Calculations on Y5Ge3C (P63/mcm) with r²SCAN yield a band centre from the Fermi level (filled shells, C 2p) of -1.63 eV.

With r2SCAN with HSE06 band edges, we obtain for a P vacancy (VP) in chalcopyrite Ga2AsP (remark: further charges may be stable) a unpaired electrons (charge +1) of 0.00, a unpaired electrons (charge -1) of 0.00, a unpaired electrons (charge -2) of 1 and a unpaired electrons (charge -3) of 0.00.

With r2SCAN+rVV10, we obtain for the 1L Sb2Te3/Os (10-10) interface (remark: the sheet didn't stay whole) a unrelaxed work of separation of 3.547 J/m², a spacing of 2.007 Å, a work function of the contact of 5.183 eV and a change of vacuum level on adding the sheet of -0.536 eV.

With HSE06, we obtain for the (011) facet of SnSrSiS4 (P21/m) (outermost layer SnS2, subsurface SrS, from the bulk band edges) a surface ionization energy of 6.0 eV.

With r2SCAN+rVV10, we obtain for Ta (110) deposited on B-ended ZrB2 (0001) (aluminium diboride type) (remark: this method failed its lab check) a work of separation of 7.55 J/m², a work of adhesion (at most twice the metal's surface energy) of 5.72 J/m² and a contact angle of 0 degrees.

With r²SCAN, we obtain for VCu2KS4 (Ama2) (remark: without LO-TO splitting) a highest zone-center phonon frequency of 487 cm⁻¹.

Calculations on W3V3Si2 (R32) with PBEsol+DMFT at 600 K with a fixed double counting yield a magnetic ions' share of the states at the poorer edge of the gap by DMFT, taken as 0 if there is no gap or a wide band sets it of 0.00 %.

With r2SCAN+U, we obtain for BaYCoMnO5 (P4mm) a nearest neighbours (Mn–O) of 1.98 Å, a nearest neighbours (Co–O) of 1.99 Å, a nearest neighbours (Y–O) of 2.36 Å and a nearest neighbours (Ba–O) of 2.76 Å.

With r2SCAN+rVV10 with HSE06 band edges, we obtain for monolayer TeO2 stacked on monolayer phosphorene (remark: this method failed a lab check: barrier for holes) a hole barrier from the lower sheet into the upper of 1.24 eV.

Calculations on C15H12N4O4S (P-1) with r2SCAN+rVV10 yield a mean Bader basin volume (C) of 9.7 Å³, a mean Bader basin volume (H) of 5.8 Å³, a mean Bader basin volume (O) of 16.3 Å³, a mean Bader basin volume (N) of 12.1 Å³ and a mean Bader basin volume (S) of 23.1 Å³.

With r²SCAN, we obtain for CoPdZn2 (P4/mmm) a quadrupole coupling size (Pd) of 64.7 MHz, a highest NQR line (Pd) of 19.4 MHz, a field gradient Vzz (Zn) of -1.61 ×10²¹ V/m², a field gradient's asymmetry (Zn) of 0.00, a quadrupole coupling size (Zn) of 4.76 MHz and a highest NQR line (Zn) of 1.43 MHz.

Calculations on ZnCN2 (zinc cyanamide) (P42/mmc) with r²SCAN yield an electronic permittivity by r2SCAN of 3.56.

Calculations on anti-ThCr2Si2-type La2BiO2 (101) on a cubic GeTe (111) substrate with r2SCAN+rVV10 yield a shortest distance across of 3.20 Å and an interface dipole of -2.27 eV.

Calculations on hexagonal Nb3Se4 (10-10) on a hexagonal Nb3S4 (10-10) substrate with r2SCAN+rVV10 yield a work of separation of 1.91 J/m², a shortest distance across of 2.63 Å and a contact potential of -0.0908 eV.

Calculations on Bi4Ba8OF2 (I4/mmm) with HSE06 yield a calculated band gap of 1.0 eV.

Calculations on ferberite (iron tungstate) (P2/c) with r2SCAN+U yield a largest spin moment within a sphere of 3.45 μB. As measured, it has an ordered moment of 4.75 μB (for Fe, 30 K, neutron powder diffraction).